Computed values

Calculations on α-zirconium monosilicide with r2SCAN+D4 yield an average volume per atom of 17.6 Å3/atom. As measured, it has a volume of 17.41 Å³/atom (diffraction).

With HSE06 + SOC, we obtain for BaCaZnP2 (barium calcium zinc phosphide) (Cmc2_1, orthorhombic) a Seebeck coefficient Sa of the undoped material at 600 K of -715 μV K⁻¹, a Seebeck coefficient Sa of the undoped material at 900 K of -487 μV K⁻¹, a Seebeck coefficient along b at zero doping and T = 600 K of -421 μV K⁻¹, a Seebeck coefficient along b at zero doping and T = 900 K of -205 μV K⁻¹, a c-axis Seebeck coefficient αc (undoped, T = 600 K) of 521 μV K⁻¹ and a c-axis Seebeck coefficient αc (undoped, T = 900 K) of 369 μV K⁻¹.

Calculations on Ba6Ag5Zn intermetallic (Cmmm, orthorhombic) with r2SCAN yield an average volume per atom of 34.0 Å3/atom.

With r2SCAN, we obtain for LaMgGeSi (I4_1/amd, tetragonal) an average volume per atom of 22.1 Å3/atom.

With r2SCAN with HSE06 band edges, we obtain for a Tl vacancy in thallium formate (Pnna, orthorhombic) a (+/-) CTL above the VBM of 1.77 eV and a (+/-) CTL below the CBM of 2.64 eV.

With rVV10, we obtain for ZrTaSi2Te2 (Imma, orthorhombic) a formation energy per atom of -0.50 eV per atom.

Calculations on Co2ZrIn (Fm-3m) with r2SCAN yield an avg. Bader vol. (Co) of 15.5 Å^3, an avg. Bader vol. (Zr) of 13.8 Å^3 and an avg. Bader vol. (In) of 17.8 Å^3.

Calculations on O-site Br in indium gallium zinc oxide (R3m, rhombohedral) (3a (0, 0, 0.36), allowed μi giving the lowest defect ΔHf) with r2SCAN with HSE06 band edges (remark: further charges may be stable) yield a formation energy at the VBM for charge state 0 of 1.90 eV.

Calculations on Mo2Fe2GeSi (Pmc2_1, orthorhombic) (double counting: fixed, bands: r2scan, kelvin: 600) with r2SCAN+DMFT at 600 K with a fixed double counting yield a relative DMFT spectral weight of the magnetic ions at the poorer gap edge (taken as 0 for no gap or a gap set by a wide band) of 0.00 %.

With r2SCAN, we obtain for La2Pt3Zn2 intermetallic (Cmcm, orthorhombic) an average volume per atom of 21.0 Å3/atom.

With r2SCAN, we obtain for Gd4FeO4Se4 (C2/m) an average Gd Bader charge of 2.05 e, an average Fe Bader charge of 1.40 e, an average O Bader charge of -1.34 e and an average Se Bader charge of -1.06 e.

With r2SCAN, we obtain for WMo (Fd-3m) a real permittivity ε′ at 633 nm of 0.42 and an ε″(633 nm) of 29.